DFT results

formula & space group & case & method & remark & result & experiment \\
\hline
RbZnNpTe3 & Cmcm, #63 & - & DFT-HSE06 & - & calculated least direct gap 1.52 eV & - \\
Tl3LaPu2Te6 & C2/m & - & DFT-HSE06 & - & calculated least direct gap 1.38 eV & - \\
CaLa2CoO6 & P-1 & - & DFT-HSE06 & - & calculated least direct gap 3.16 eV & - \\
GdScO3 & Pnma & - & r²SCAN0 & - & calculated least direct gap 7.41 eV & - \\
EuBS3O12 & C2/c, #15 & - & DFT-HSE06 & - & calculated least direct gap 2.74 eV & - \\
PrNdO2Cl2 & P4mm & - & DFT-r2SCAN & 4f levels left out & calculated least direct gap 5.15 eV & - \\
rhombohedral AgBiSe2 & R-3m, #166 & - & DFT-HSE06 & - & calculated least direct gap 1.37 eV; calculated band gap with spin-orbit coupling 0.36 eV & AgBiSe2 (P-3m1): band gap 0.6 eV (at an unstated temperature) \\
3R-LaCuO2 & - & - & DFT-HSE06 & - & calculated least direct gap 3.97 eV & - \\
Sr6AsP2Cl3 & C2/m & - & DFT-HSE06 & - & calculated least direct gap 2.28 eV; calculated band gap with spin-orbit coupling 2.06 eV & - \\
La7FeBr12 & R-3, #148 & - & DFT-HSE06 & - & calculated least direct gap 0.62 eV & - \\
Sr2CdNpO6 & P2_1/c, #14 & - & DFT-r2SCAN & - & calculated least direct gap 2.25 eV; calculated band gap with spin-orbit coupling 1.91 eV & - \\
2H-BaNiO3 & P63/mmc & - & DFT-r2SCAN & - & calculated least direct gap 1.73 eV & - \\
Li3CaYSiN4 & C2/m, #12 & - & DFT-r2SCAN & - & calculated least direct gap 2.24 eV & - \\
LaO(OH) & P2_1/m, #11 & - & DFT-HSE06 & - & calculated least direct gap 5.62 eV; calculated band gap with spin-orbit coupling 5.43 eV & - \\
LiTb2FeO6 & R-3, #148 & - & DFT-HSE06 & 4f levels left out & calculated least direct gap 2.63 eV & - \\
Zn3B7O13Cl & F-43c & - & DFT-r2SCAN & - & calculated least direct gap 5.66 eV & - \\
SbTeI & C2/m, #12 & - & DFT-r2SCAN & - & calculated least direct gap 1.38 eV & - \\
K6I5Br & C2/m & - & DFT-HSE06 & - & calculated least direct gap 5.02 eV; calculated band gap with spin-orbit coupling 4.69 eV; calculated least direct gap with spin-orbit coupling 4.69 eV & - \\
Rb2KCeCl8 & P-1 & - & r²SCAN+rVV10 & - & calculated least direct gap 1.02 eV & - \\
Ca2PaH8 & Immm, #71 & - & DFT-HSE06 & - & calculated least direct gap 1.08 eV & - \\
La2HfO5 & Pnma, #62 & - & DFT-HSE06 & - & calculated least direct gap 5.30 eV & - \\
CrV2S4 & C2/m, #12 & - & DFT-HSE06 & - & calculated least direct gap 1.22 eV & - \\
CsTmCdTe3 & Cmcm & on the r2SCAN+rVV10 structure & G0W0 from r²SCAN & 4f levels left out & calculated least direct gap 2.93 eV & band gap 2.01 eV (orthorhombic) \\
RbTl2Cu2F7 & I4/mmm & - & DFT-HSE06 & - & calculated least direct gap 3.70 eV & - \\